According to HSE, tetragonal CuLuNO (P4/mmm) has a V/N of 11.8 Å3/atom.
At the PET-OMat-S (machine-learned potential) level, a neutral Pt vacancy (site 2 of 2) in MgScPt4Si2 (Amm2) (24-atom cell, from the pure elements) shows a defect formation energy of 2.02 eV.
At the r2SCAN+rVV10 level, triclinic MoIn₇Hg₁₆Ag₈Se₃₂ (P1) shows a largest atomic magnetic moment of 1.66 μB, a magnetisation μ0M of 0.00 T, a magnitude of the spin polarisation of the Fermi-level density of states of 0.00 % and an E(lowest non-FM order) − E(FM) of -4 meV per magnetic atom.
According to r²SCAN, KSc4As3Te2 (R-3m) has a net spin moment of 0.00 μ_B/atom.
At the r2SCAN+rVV10 level, rhombohedral SnMnTe₂ (R3̄m) shows a phonon free energy Fph(50 K) of 16 meV per atom, a phonon free energy Fph(100 K) of 8 meV per atom, a phonon free energy Fph(200 K) of -23 meV per atom, a phonon free energy Fph(298 K) of -67 meV per atom, a phonon free energy Fph(600 K) of -244 meV per atom and a phonon free energy Fph(1000 K) of -538 meV per atom.
At the r²SCAN level, monoclinic In₂CuBa₃ (C2/c) shows a Ba 5p orbital occupancy per atom of 6.0, an EF-referenced center of mass of the occupied Ba 5p partial DOS of -14.35 eV, a Cu 3d orbital occupancy per atom of 9.8, an EF-referenced center of mass of the occupied Cu 3d partial DOS of -2.74 eV, an In 5s orbital occupancy per atom of 1.5 and an EF-referenced center of mass of the occupied In 5s partial DOS of -5.30 eV.
According to r²SCAN, monoclinic Sn₂PdLa (P2₁/m) has a CIE L* of 76, a CIELAB a* of 1, a CIELAB b* of 2 and a C* value in CIELAB color space of 2.
At the HSE level, Sn_Bi in monoclinic BiBO₃ (P2₁/c) shows a trap level Et − Ev (1+/1-) of 2.17 eV and a trap depth Ec − Et (1+/1-) of 2.26 eV.
At the r²SCAN level, the (0001) surface plane of hexagonal Fe₃As (P6₃/mmc) (t_film = 10.5 Å) shows an average nearest-neighbour interatomic distance of 2.534 Å, a vertical distance between the film's topmost and bottommost nuclei of 8.891 Å and a shortest interatomic contact of 2.472 Å.
According to r2SCAN+rVV10, α-As2Te3 (C2/m) has a phonon cut-off frequency ν_max of 208 cm^-1, an average phonon frequency of 108 cm^-1, a Debye temperature from the first moment of the phonon density of states of 208 K, a maximum phonon gap width Δω_max of 0 cm^-1, a zero-point energy correction of 20.2 meV per atom and a specific heat at constant volume at 298 K of 0.228 J/(g K). Experimentally, it has a Debye temperature of 179 K (polycrystal, calorimetric, low-temperature specific heat).
According to r²SCAN, tetragonal Rb₂SbSeCl₅ (I4mm) has a 50th-percentile optical transition energy of 6.903 eV.
According to r²SCAN, hexagonal GaAu₂Mg₃Y₃ (P6̄2m) has an interband ε2 at 3 eV of 8.2 and an interband ε2 at 5 eV of 6.7.
According to DD-r2SCANH with spin-orbit coupling, antiperovskite AuK₃O has a difference between the lowest direct and fundamental band gaps (E_dir − Eg) in DD-r2SCANH of 0.06 eV.
According to r²SCAN, orthorhombic Ir₆Ti₅Zr (Immm) has a zirconium 4d density of states at the Fermi energy per eV per zirconium atom of 0.71, a titanium 3d density of states at the Fermi energy per eV per titanium atom of 0.83 and an iridium 5d density of states at the Fermi energy per eV per iridium atom of 0.26.
According to r²SCAN, tetragonal Fe₂SrAs₂ (I4/mmm) (remark: may be too low, without LO-TO splitting) has a phonon cut-off frequency ν_max of 276 cm^-1.
According to HSE06+SOC, holes in monoclinic Al₃ScN₄ (Cm) has a peak relaxation-time-normalized power factor at 300 K of 27 ×10¹⁰ W/(m K² s), a peak relaxation-time-normalized power factor at 600 K of 37 ×10¹⁰ W/(m K² s) and a peak relaxation-time-normalized power factor at 900 K of 37 ×10¹⁰ W/(m K² s).